By experiment, one obtains for VZn2P2O9 (I4cm, 56 atoms per cell, 293 K, diffraction) a cell volume of 719.6 Å³. Measurements on HgBa2CuO4 (Hg-1201, P4/mmm, Z = 1) yield a cell volume of 141.5 Å³. By experiment, one obtains for LaSe (NaCl type, Fm-3m, Z = 4) a cell volume of 223.2 Å³. Measurements on W (bcc, Im-3m, 2 atoms per cell) yield a cell volume of 31.4 Å³.